Simulation summary

At the r2SCAN level, the (100) facet of Ba3SiSe5 [I4/mcm] shows a valence band maximum below the vacuum level of 4.29 eV. At the r²SCAN+rVV10 level, the (101) facet of AsO2 (arsenic dioxide) [Pnma] (As-terminated, with 2 O beneath, from the bulk band edges) shows a valence band maximum below the vacuum level of 7.89 eV. According to r²SCAN+rVV10, the (0001) surface of TlBi2AuTe4 [R-3m] has a valence band maximum below the vacuum level of 5.17 eV. According to r2SCAN, the (100) facet of MgCuAs (magnesium copper arsenide) [P4/nmm] (terminated by half a layer of MgCuAs, with MgCuAs beneath, from the bulk band edges) has a valence band maximum below the vacuum level of 3.92 eV. At the r²SCAN+rVV10 level, the (113) facet of Cu2CdSiTe2Se2 [Fmm2] (Cu-terminated, with Se beneath, from the bulk band edges) shows a valence band maximum below the vacuum level of 5.02 eV. According to HSE06, the (110) facet of Ba2SmNbO6 (barium samarium niobate) [Fm-3m] (terminated by 2 O, with Ba2SmNbO2 beneath, from the bulk band edges) (remark: 4f levels left out) has a valence band maximum below the vacuum level of 6.50 eV. At the PBEsol level, a sheet of Sn3TeSe8 shows a valence band maximum below the vacuum level of 5.58 eV. According to r²SCAN+rVV10, the (001) surface of CeZrF7 [P21] has a valence band maximum below the vacuum level of 5.49 eV. At the r²SCAN+U level, the (110) facet of NiNb2O6 (nickel niobate) [P2_1/c] shows a valence band maximum below the vacuum level of 7.40 eV. At the N12 level, the (100) facet of Mg2HgZnSe4 (magnesium mercury zinc selenide) [I-42m] (14.8 Å thick film) shows a valence band maximum below the vacuum level of 5.40 eV. At the HSE06 level, the (100) surface of BaAg4Te3 [P4/mmm] (ending in half a plane of Ag2Te2 over BaAg2Te, from the bulk band edges) shows a valence band maximum below the vacuum level of 5.29 eV. At the AM05 level, the (100) facet of inverse trirutile Cr2WO6 (9.1 Å thick film) (remark: not the ground state) shows a valence band maximum below the vacuum level of 5.30 eV. According to HSE06, the (100) facet of CABB double perovskite (terminated by half a layer of Cs2Br2, with AgBiBr4 beneath, from the bulk band edges) has a valence band maximum below the vacuum level of 5.06 eV. Measurements on Cs2AgBiBr6 (cubic double perovskite (elpasolite), Fm-3m) find a surface ionisation energy of 6.22 eV (film, ultraviolet photoelectron spectroscopy). At the HSE06 level, the (001) facet of MgPb2S3 (magnesium lead sulfide) [Immm] (12.2 Å thick film) shows a valence band maximum below the vacuum level of 4.92 eV. According to r²SCAN+U, the (10-1) facet of Be2NiAl2GeO8 [P2_1/c] has a valence band maximum below the vacuum level of 6.53 eV. At the PBEsol level, the (100) facet of BPSe4 [I-4] (5.6 Å thick film) shows a valence band maximum below the vacuum level of 5.61 eV. At the HSE06 level, the (20-1) surface of La2(SO4)3 [C2/c] (ending in half a plane of O over O, La, O, O, S, O, SO2, O, S, O, O, La, O, 2 O and O, from the bulk band edges) shows a valence band maximum below the vacuum level of 8.96 eV. According to HSE06, the (010) facet of NaAlI4 (sodium tetraiodoaluminate) [Pnma] (terminated by half a layer of I, with NaAlI2 beneath, from the bulk band edges) has a valence band maximum below the vacuum level of 7.24 eV. According to r2SCAN, the (100) facet of Ag2NiCr2S6 (silver nickel chromium sulfide) [C2/m] (S-terminated, with 2 S beneath, from the bulk band edges) has a valence band maximum below the vacuum level of 6.09 eV. According to r2SCAN, the (011) facet of intermetallic Cs3MgInSn3 [Pnma] has a valence band maximum below the vacuum level of 1.84 eV. According to HSE06, the (332) facet of In3GaO6 (indium gallium oxide) [Ia-3] (terminated by 2 O (out of In4O8), with O, half a layer of In2O2, 2 Ga, In2O (out of In2O2) and O beneath, from the bulk band edges) has a valence band maximum below the vacuum level of 7.30 eV. At the r2SCAN level, the (100) facet of Ruddlesden-Popper Sr3Hf2O7 [Cmc2_1] shows a valence band maximum below the vacuum level of 4.33 eV. At the HSE06 level, the (010) facet of Co3Fe(PO4)4 [Pm] (terminated by 2 O, with Co2P2O4 beneath, from the bulk band edges) shows a valence band maximum below the vacuum level of 9.77 eV. At the HSE06 level, the (001) surface of C12H8Cl2CoN4S2 [P-1] (ending in Cl over Cl, H and C, from the bulk band edges) shows a valence band maximum below the vacuum level of 5.21 eV.